{"formula": "KIrP2O8", "sg": "C2/m, no. 12", "xc": "DFT-r2SCAN", "total magnetic moment per atom [μB/atom]": 0.00}
{"formula": "GaCdSbS", "sg": "R3m, no. 160", "case": "V_Sb^× center, Sb-rich", "xc": "r²SCAN+rVV10", "E_f [eV]": 3.16}
{"formula": "Al4Ga3PdLa2", "sg": "P-4m2, no. 115", "xc": "DFT-r2SCAN", "resistivity–mean free path product along the worst axis [×10⁻¹⁶ Ω m²]": 52.9}
{"formula": "SnPb3Se3Te", "sg": "R3m, no. 160", "case": "-3% biaxial strain in the (0001) plane", "xc": "GFN1-xTB (tight binding)", "volume [Å³/atom]": 25.5}
{"formula": "LiOH(001)/NaH(100) interface, lattice match 2", "xc": "r²SCAN+rVV10 with HSE06 band edges", "valence-band edge of LiOH above that of NaH [eV]": -2.11, "conduction-band edge of LiOH above that of NaH [eV]": -0.814}
{"formula": "Ta2Al2Sr4Li2ON8", "sg": "P21/c, no. 14", "xc": "DFT-r2SCAN", "electric field gradient V_zz at O [×10²¹ V/m²]": 2.93, "asymmetry parameter of the electric field gradient at O": 0.59, "magnitude of e²qQ/h at the O site [MHz]": 1.82, "highest pure quadrupole resonance frequency of oxygen [MHz]": 0.514}
{"formula": "chalcopyrite SnBeAs2", "sg": "I-42d, no. 122", "xc": "DFT-r2SCAN", "CBM effective mass [m0]": 0.33}
{"formula": "LaBa2F8", "sg": "Immm, no. 71", "xc": "DFT-r2SCAN", "formation energy per atom [eV per atom]": -3.88}
{"formula": "Sc4GeSiC2", "sg": "P-6m2, no. 187", "xc": "DFT-r2SCAN", "reflectance at a wavelength of 450 nm [%]": 47, "reflectance at a wavelength of 550 nm [%]": 52, "reflectance at a wavelength of 633 nm [%]": 56, "reflectance at a wavelength of 650 nm [%]": 56}
{"formula": "AgErSb2", "sg": "P4/nmm, no. 129", "xc": "r²SCAN+rVV10", "ρ [g/cm^3]": 9.09, "decomposition energy (negative if stable) [meV atom⁻¹]": -10, "DOS at the Fermi level [per eV per atom]": 0.26}
{"formula": "RhMoTi2", "sg": "P4/mmm, no. 123", "xc": "DFT-r2SCAN", "magnitude of e²qQ/h at the Mo site [MHz]": 3.32, "highest pure quadrupole resonance frequency of molybdenum [MHz]": 0.996, "electric field gradient V_zz at Rh [×10²¹ V/m²]": 9.65, "asymmetry parameter of the electric field gradient at Rh": 0.00}
{"formula": "TmNa3Si2O7", "sg": "P63, no. 173", "xc": "DFT-r2SCAN", "remark": "4f levels left out", "energy above the convex hull [meV atom⁻¹]": 9, "ρ [g/cm^3]": 3.91}
{"formula": "ZnHgTe2", "sg": "I-42d, no. 122", "xc": "r²SCAN+rVV10", "formation energy per atom [eV per atom]": -0.34}
{"formula": "RbKNa2Br4", "sg": "P2/m", "xc": "r²SCAN+rVV10", "average Bader volume of Rb [Å3]": 27.7, "average Bader volume of K [Å3]": 21.9, "average Bader volume of Na [Å3]": 10.0, "average Bader volume of Br [Å3]": 45.0}
{"formula": "SrTiB2O6", "sg": "R-3, no. 148", "case": "at 600 K", "xc": "DFT-r2SCAN", "median free path of the heat carriers [nm]": 7.2, "median phonon group velocity (heat-carrying modes) [km/s]": 3.2, "median phonon scattering time for heat-carrying modes [ps]": 2.2}
{"formula": "In2TeS2", "sg": "I41md, no. 109", "xc": "r²SCAN and r²SCAN+rVV10", "remark": "signs depend on the cell's orientation", "electronic contribution to the electro-optic coefficient r33 [pm/V]": -1.65, "electronic contribution to the electro-optic coefficient r51 [pm/V]": 0.61, "electronic contribution to the electro-optic coefficient r13 [pm/V]": 0.58}
{"formula": "Ca2Ag3", "sg": "P-3m1", "xc": "DFT-PBEsol", "min. optical phonon freq. at Γ (imag. as negative) [cm-1]": 67.05}
{"formula": "rutile-type FeF2", "xc": "DFT-HSE06", "elastic stiffness c33 [GPa]": 168, "elastic stiffness c44 [GPa]": 35.0, "elastic stiffness c66 [GPa]": 78.7, "measured": "C33 184 GPa (1.5 K)"}
{"formula": "Mg14GeO13", "sg": "R-3m, no. 166", "xc": "DFT-r2SCAN", "formation energy per atom [eV per atom]": -2.74}
{"formula": "PaAgLi2Cl8", "sg": "P-1, no. 2", "xc": "r²SCAN+rVV10", "occupied Cl 3p band center relative to the valence band maximum [eV]": -2.87}
{"formula": "Tm(10-10)/BaTe(100)", "xc": "r²SCAN+rVV10", "minimum atom–atom distance between film and substrate [angstrom]": 3.27, "interface dipole potential step ΔV [eV]": 0.920}
{"formula": "Al2Cu2Te3S", "sg": "C2, no. 5", "case": "V_Al center", "xc": "DFT-HSE06", "remark": "further charges may be stable", "E(2-/-) - E_VBM [eV]": 0.75, "E_CBM - E(2-/-) [eV]": 1.31, "E(3-/2-) - E_VBM [eV]": 1.24, "E_CBM - E(3-/2-) [eV]": 0.82}
{"formula": "TlCoF5", "sg": "C2/c", "xc": "r²SCAN+U", "abs(m_spin) on Co (SOC) [μB]": 2.62}
{"formula": "In2Ga4AsP3Sb2", "sg": "C2", "xc": "DFT-HSE06", "volume [Å³/atom]": 25.2}
{"formula": "C24H24N6O8S2Zn", "sg": "P-1, no. 2", "xc": "r²SCAN+rVV10", "nearest-neighbour H–O distance [angstrom]": 0.98, "nearest-neighbour N–H distance [angstrom]": 1.02, "nearest-neighbour H–C distance [angstrom]": 1.08, "distance between nearest nitrogen atoms [angstrom]": 1.26, "distance between nearest carbon atoms [angstrom]": 1.38, "nearest-neighbour O–S distance [angstrom]": 1.46}
{"formula": "a-Si23Ta77", "xc": "DFT-r2SCAN", "remark": "a learned potential made the glass; this method failed its lab check", "thermal conductivity k at 300 K [W/mK]": 4.47, "electronic thermal conductivity κ_e at T = 300 K [W/mK]": 4.01, "lattice thermal conductivity at 300 K [W/mK]": 0.46}
{"formula": "Ge4Si11C", "sg": "Cm, no. 8", "xc": "HISS", "average DOS within approximately ±0.4 eV of the Fermi level [states/eV per atom]": 0.007}
{"formula": "WCoYNaO6", "sg": "P21, no. 4", "xc": "r²SCAN+U shifted to the HSE06 gap", "photon energy hν at the 1 per micron onset of direct absorption [eV]": 3.89, "computed blueshift of the absorption onset from the bandgap [eV]": 0.19, "photon energy hν at the 10 per micron onset of direct absorption [eV]": 4.28, "α at 589 nm (direct transitions only) [per μm]": 0.00, "ideal solar cell efficiency for a 0.5 μm thick absorber with direct absorption only [%]": 0.2}
{"formula": "PtPdNb", "sg": "Pmmm, no. 47", "xc": "DFT-r2SCAN", "niobium 4d density of states at the Fermi energy per eV per niobium atom": 0.92, "palladium 4d density of states at the Fermi energy per eV per palladium atom": 0.27, "platinum 5d density of states at the Fermi energy per eV per platinum atom": 0.28}
{"formula": "Ba2VAs3", "sg": "Pnma", "xc": "DFT-r2SCAN", "formation energy per atom [eV per atom]": -1.04}
{"formula": "GaCd2AgSe4", "sg": "I-4, no. 82", "xc": "DFT-r2SCAN", "ρ [g/cm^3]": 5.556, "⟨d_NN⟩ [angstrom]": 2.511, "a-axis length [angstrom]": 5.970, "c lattice constant [angstrom]": 12.04, "avg. NN distance at the Ag site (4 neighbors) [angstrom]": 2.637, "measured": "GaCd2AgSe4 (orthorhombic wurtzite superstructure): density 5.763 g/cm³ (calculated from lattice parameters)"}
{"formula": "AuRbBr4", "sg": "P21/c, no. 14", "xc": "r²SCAN+rVV10 and r²SCAN", "peak center of the strongest Raman line [cm-1]": 205, "% of total integrated Raman intensity in the dominant peak": 40, "scattering efficiency of the most intense Raman band [×10⁻⁹ per cm per sr]": 5500, "total Raman efficiency S_tot [×10⁻⁹ per cm per sr]": 14000, "average electronic dielectric constant": 4.25}